Computed values

| Formula | Space group | Case | Functional | Remark | Result | experiment |
|---|---|---|---|---|---|---|
| wollastonite-type calcium metagermanate | - | at a temperature of 300 K | r²SCAN | - | a-axis phonon thermal conductivity κ_ph 2.9 W m⁻¹ K⁻¹; lattice thermal conductivity along the b axis 2.9 W m⁻¹ K⁻¹; κ_L along c 2.4 W m⁻¹ K⁻¹ | - |
| marcasite ruthenium diphosphide | - | at a temperature of 300 K | r²SCAN | - | a-axis phonon thermal conductivity κ_ph 40 W m⁻¹ K⁻¹; lattice thermal conductivity along the b axis 40 W m⁻¹ K⁻¹; κ_L along c 41 W m⁻¹ K⁻¹ | - |
| lanthanum manganese aluminum selenide (La3MnAlSe7) | P6_3 | at a temperature of 600 K | r2SCAN+rVV10 | - | a-axis phonon thermal conductivity κ_ph 0.64 W m⁻¹ K⁻¹; lattice thermal conductivity along the b axis 0.64 W m⁻¹ K⁻¹; κ_L along c 0.91 W m⁻¹ K⁻¹ | - |
| MnRh2Te2Se2 | C2/m | at 300 K | r²SCAN | metallic, and in good metals electrons carry most of the heat; the lattice part leaves out scattering by electrons, so may be too high | a-axis phonon thermal conductivity κ_ph 2.1 W m⁻¹ K⁻¹; lattice thermal conductivity along the b axis 4.6 W m⁻¹ K⁻¹; κ_L along c 3.5 W m⁻¹ K⁻¹ | - |
| barium niobium gallium silicate | P321 | at a temperature of 300 K | r²SCAN | - | lattice contribution to the thermal conductivity 2.7 W m⁻¹ K⁻¹; isotopically pure lattice thermal conductivity 2.7 W m⁻¹ K⁻¹; lattice contribution to the thermal conductivity with 100 nm grains 2.0 W m⁻¹ K⁻¹; lattice thermal diffusivity α_L 1.3 mm²/s; volumetric heat capacity at constant volume 2.14 MJ/(m³ K); C_v-weighted anharmonic phonon linewidth as % of frequency 2.6 | - |
| ScP2S6 | R3 | at a temperature of 600 K | r2SCAN+rVV10 | metallic, and in good metals electrons carry most of the heat; the lattice part leaves out scattering by electrons, so may be too high | lattice contribution to the thermal conductivity 1.5 W m⁻¹ K⁻¹; isotopically pure lattice thermal conductivity 1.5 W m⁻¹ K⁻¹; lattice contribution to the thermal conductivity with 100 nm grains 1.3 W m⁻¹ K⁻¹; lattice thermal diffusivity α_L 0.87 mm²/s; volumetric heat capacity at constant volume 1.75 MJ/(m³ K); C_v-weighted anharmonic phonon linewidth as % of frequency 4.2 | - |
| LiSr4Si4N8F | P4nc | at a temperature of 600 K | r²SCAN | - | lattice contribution to the thermal conductivity 3.2 W m⁻¹ K⁻¹; isotopically pure lattice thermal conductivity 3.2 W m⁻¹ K⁻¹; lattice contribution to the thermal conductivity with 100 nm grains 2.6 W m⁻¹ K⁻¹; lattice thermal diffusivity α_L 1.2 mm²/s; volumetric heat capacity at constant volume 2.77 MJ/(m³ K); C_v-weighted anharmonic phonon linewidth as % of frequency 5.2 | - |
| vanadium(IV) oxide | P4/ncc | at a temperature of 300 K | r2SCAN+U | - | a-axis phonon thermal conductivity κ_ph 6.9 W m⁻¹ K⁻¹; lattice thermal conductivity along the b axis 6.9 W m⁻¹ K⁻¹; κ_L along c 12 W m⁻¹ K⁻¹ | VO2 (P21/c): thermal conductivity = 3.5 W/(m K) (polycrystal, 99% dense, 295 K, laser flash) |
| indium telluride (In7Te10) | R32 | at a temperature of 600 K | r2SCAN+rVV10 | - | lattice contribution to the thermal conductivity 0.31 W m⁻¹ K⁻¹; isotopically pure lattice thermal conductivity 0.31 W m⁻¹ K⁻¹; lattice contribution to the thermal conductivity with 100 nm grains 0.25 W m⁻¹ K⁻¹; lattice thermal diffusivity α_L 0.27 mm²/s; volumetric heat capacity at constant volume 1.13 MJ/(m³ K); C_v-weighted anharmonic phonon linewidth as % of frequency 6.6 | - |
| strontium platinum oxide (SrPt2O6) | P-31m | at a temperature of 300 K | r²SCAN | metallic, and in good metals electrons carry most of the heat; the lattice part leaves out scattering by electrons, so may be too high | a-axis phonon thermal conductivity κ_ph 9.4 W m⁻¹ K⁻¹; lattice thermal conductivity along the b axis 9.4 W m⁻¹ K⁻¹; κ_L along c 3.1 W m⁻¹ K⁻¹ | - |
| barium disulfide | C2/c | at a temperature of 300 K | r2SCAN+rVV10 | - | a-axis phonon thermal conductivity κ_ph 2.9 W m⁻¹ K⁻¹; lattice thermal conductivity along the b axis 3.5 W m⁻¹ K⁻¹; κ_L along c 3.3 W m⁻¹ K⁻¹ | - |
| sodium palladium oxide (Na2Pd3O4) | Immm | at a temperature of 600 K | r²SCAN | - | a-axis phonon thermal conductivity κ_ph 14 W m⁻¹ K⁻¹; lattice thermal conductivity along the b axis 9.8 W m⁻¹ K⁻¹; κ_L along c 2.4 W m⁻¹ K⁻¹ | - |